First-principles data

DFT-r2SCAN gives MgRh2CuB (space group #123) a field gradient Vzz (Cu) of -0.51 ×10²¹ V/m², a field gradient's asymmetry (Cu) of 0.00, a quadrupole coupling size (Cu) of 2.70 MHz, a highest NQR line (Cu) of 1.35 MHz, a field gradient Vzz (B) of 0.62 ×10²¹ V/m² and a field gradient's asymmetry (B) of 0.00.
r2SCAN+rVV10 gives Bi4O7 (space group #2) a shear modulus of 43 GPa and a Young's modulus of 111 GPa.
DFT-r2SCAN predicts that BaPd4B (space group P6/mmm) has a resistivity times mean free path along worst axis of 28.1 ×10⁻¹⁶ Ω m².
DFT-r2SCAN predicts that Ga2VO4 (space group #74) has a net magnetic moment of 0.00 μB per atom.
DFT-HSE06 gives ScAg3AsPO8 (space group #8) a mean distance from P to its 4 nearest neighbours of 1.538 Å.
r2SCAN+rVV10 gives Fm-3m TaN (100) with a Cmcm NbB (001) overlayer a work of separation of 3.56 J/m², a shortest distance across of 2.16 Å and a contact potential of 0.437 eV.
DFT-r2SCAN predicts that La2Ni4ZnGe3 (space group #115) has a shear modulus of 38 GPa and a Young's modulus of 102 GPa.
DFT-r2SCAN gives LaNiAl3 (space group #107) a quadrupole coupling size (Ni) of 5.63 MHz and a highest NQR line (Ni) of 2.82 MHz.
DFT-r2SCAN gives kappa-Co3AlC a shear modulus of 122 GPa, a Young's modulus of 310 GPa, a Poisson ratio of 0.27, a density of 6.97 g/cm³, a hydrostatic bulk modulus of 223 GPa and a universal anisotropy index of 0.28.
PET-OMAD-S (machine-learned potential) gives MgHg2Te3 (space group P3m1) a volume of 34.2 Å³ per atom.
DFT-r2SCAN gives ScPdPt6 (space group #123) a states at the Fermi level of 1.03 per eV per atom.
When Sr2YRuO6 (P21/c) is measured, the Curie-Weiss temperature is -292 K. DFT-r2SCAN gives double perovskite Sr2YRuO6 a Curie Weiss temperature of -199 K.